Experiments find that Ru (P63/mmc, 2 atoms per cell, polycrystal, X-ray diffraction) has a cell volume V of 27.15 Å³. Experiment gives BaVOF4 (Fdd2, Z = 16, diffraction) a cell volume V of 1613 Å³. Experiment gives Sr2FeWO6 (P21/c, Z = 2, diffraction) a cell volume V of 251.4 Å³. Experiments find that IrAl (B2, Pm-3m, 2 atoms per cell) has a cell volume V of 26.6 Å³. Experiment gives ThPd (Pnma, Z = 4, diffraction) a cell volume V of 194 Å³. Experiments find that FeV2O4 (coulsonite, Fd-3m, Z = 8) has a cell volume V of 604 Å³. Experiment gives KCaCO3F (P-6m2, 7 atoms per cell) a cell volume V of 100.2 Å³. Experiments find that DyOI (PbFCl type, P4/nmm, 6 atoms per cell) has a cell volume V of 142.3 Å³. Experiments find that Li2CaGeO4 (I-42m, Z = 2, diffraction) has a cell volume V of 174.3 Å³. Experiments find that CaSi (Cmcm, Z = 4, diffraction) has a cell volume V of 193.7 Å³. Experiments find that Na3WClO4 (P4/nmm, Z = 2, 293 K, diffraction) has a cell volume V of 303 Å³. Experiments find that La4Ba2Cu2O10 (422 phase, tetragonal, P4/mbm, Z = 1) has a cell volume V of 274.7 Å³. Experiment gives Sb2O3 (valentinite (orthorhombic), Pccn, Z = 4, 300 K, powder XRD full-profile refinement) a cell volume V of 332.2 Å³. Experiment gives ZrO2 (Fm-3m, 12 atoms per cell, diffraction) a cell volume V of 136.1 Å³. Experiment gives Ni2MnGa (L2_1 Heusler, Fm-3m, 16 atoms per cell, austenite, above martensitic transformation, approximate, neutron diffraction) a cell volume V of 197.1 Å³. Experiment gives AgC2O2N4H (P21/c, Z = 4, 296 K, diffraction) a cell volume V of 470.2 Å³. Experiments find that Cs2LiGa3F12 (R-3m, hexagonal axes, Z = 3) has a cell volume V of 798.1 Å³. Experiment gives Na2Ti2Sb2O (I4/mmm, Z = 2) a cell volume V of 284.4 Å³. Experiments find that Ni2MnIn (L2_1, Fm-3m, 16 atoms per cell) has a cell volume V of 223.4 Å³. Experiment gives Ca3GeN3 (R-3, hexagonal axes, 42 atoms per cell, powder X-ray diffraction) a cell volume V of 680.5 Å³. Experiments find that H6C5N2 (I-4, 208 atoms per cell, 168 K, diffraction) has a cell volume V of 2071 Å³. Experiment gives CsFeBr4 (Pnma, Z = 4, X-ray powder diffraction) a cell volume V of 904.8 Å³. Experiments find that LiTaO3 (R3c, hexagonal axes, 30 atoms per cell, diffraction) has a cell volume V of 316.9 Å³. Experiment gives NbAs (I41md, 8 atoms per cell) a cell volume V of 139.2 Å³. Experiments find that BaWO4 (I41/a, 24 atoms per cell) has a cell volume V of 400 Å³. Experiment gives HoCo2Si2 (I4/mmm, 10 atoms per cell, polycrystal, neutron powder diffraction) a cell volume V of 146.4 Å³. Experiment gives BaYFe2O5 (P4/mmm, 9 atoms per cell, diffraction) a cell volume V of 116.6 Å³. Experiments find that TiCo2Si (Fm-3m, 16 atoms per cell) has a cell volume V of 192.1 Å³. Experiment gives Bi2ZnSr (D023, I4/mmm, 16 atoms per cell) a cell volume V of 472.8 Å³. Experiments find that LaC2 (body-centred tetragonal, I4/mmm, Z = 2) has a cell volume V of 102 Å³. Experiment gives NaScF4 (P31, 108 atoms per cell, 293 K, diffraction) a cell volume V of 1350 Å³. Experiment gives K3NaFeCl6 (rinneite, R-3c, hexagonal axes, 66 atoms per cell) a cell volume V of 1720 Å³.